First-principles data

According to DFT (r2SCAN), monoclinic RbBr3 (C2/m) has a volume per atom of 38.3 Å3/atom.
According to r2SCAN, of the electrons alone, at long wavelengths, rhombohedral CsIBr2 (R-3m) has a RI of 1.879 and a birefringence of 0.586.
At the hybrid DFT (HSE06) level, orthorhombic SrPtP2 (Cmcm) shows a theoretical minimum direct band gap of 0.54 eV.
According to DFT (PBE), tetragonal Na4FeBi4As (I4/mmm) has a volume per atom of 27.0 Å3/atom.
At the HSE06@PBE level, wurtzite ZnTe (P63mc) (biaxially strained by -3.6% in the (0001) plane, cell otherwise fixed) shows a theoretical lowest direct bandgap of 2.451 eV. When ZnTe (P63mc) is measured, the band gap is 2.3 eV (nanostructure, micro-photoluminescence of single nanowires at room temperature).
At the DFT (PBEsol) level, CsI (Fm-3m) shows a bulk modulus B of 10 GPa. When CsI (CsCl structure, Pm-3m) is measured, the bulk modulus is 12.9 GPa (298 K, from single-crystal elastic constants).
According to DFT (r2SCAN), cubic MoMn (Pm-3m) has a largest site-resolved magnetic moment of 2.74 Bohr magnetons, a net magnetization of 0.58 T and a modulus of the electron spin polarization P(EF) of 49 %.
At the an independent-particle absorption spectrum (r2SCAN+rVV10, shifted to HSE06's gap) level, Cu6W5S10I6 (P1) (gap: HSE06, wavelength: 589, thickness: 500) shows a theoretical energy of the absorption threshold above the fundamental gap of 0.90 eV, a 589 nm refractive index of 3.03 and a double refraction for 589 nm light of 0.423.
At the DFT (r2SCAN) level, tetragonal Nb2FeB2H (P4/mbm) shows an elastic shear modulus of 172 GPa and a tensile modulus of 421 GPa.
At the hybrid DFT (HSE06) level, phenacite-type Ge3N4 shows a theoretical energy band gap of 3.70 eV.
According to DFT (r2SCAN), cubic KCaBi (F-43m) has a volume per atom of 41.0 Å3/atom.
At the DFT (r2SCAN) level, rhombohedral Hf4MoC3N2 (R-3m) shows a density of 12.41 g/cm^3, an energy above the convex hull of competing phases of 44 meV atom⁻¹, a cohesive energy Ec of 7.59 eV per atom and an electronic density of states at the Fermi level N(EF) of 0.22 per eV per atom.
According to DFT (r2SCAN), BaSn(PO4)2 (R-3) has a density of 4.70 g/cm^3, an energy above the convex hull of competing phases of -29 meV atom⁻¹ and a cohesive energy Ec of 5.49 eV per atom. When BaSn(PO4)2 (C2/m) is measured, the density is 4.369 g/cm³ (single crystal, 298 K, X-ray density, single-crystal X-ray diffraction).
At the hybrid DFT (HSE06) level, demicheleite-(I) (BiSI) (Pnma) shows a theoretical energy band gap of 2.41 eV. When BiSI (Pnma) is measured, the band gap is 1.59 eV.
According to r2SCAN linear response, Monte Carlo, monoclinic Ba2Co2O5 (C2/c) (transition: Néel) has a linear-response Néel temperature TN of 479 K.
At the r2SCAN level, WS2 incorporating 25% MoS2 and 10^20.62 niobium atoms per cm³, grown at 1000 °C with anion share 1 under a hydrogen pressure of 10^−4 bar and subsequently heat-treated at 675 °C (remark: hydrogen from H2 or its compound with the anion, whichever gives it the lower chemical potential; in holes, at the solubility limit) shows a log₁₀(doping limit/cm⁻³) of 20.63.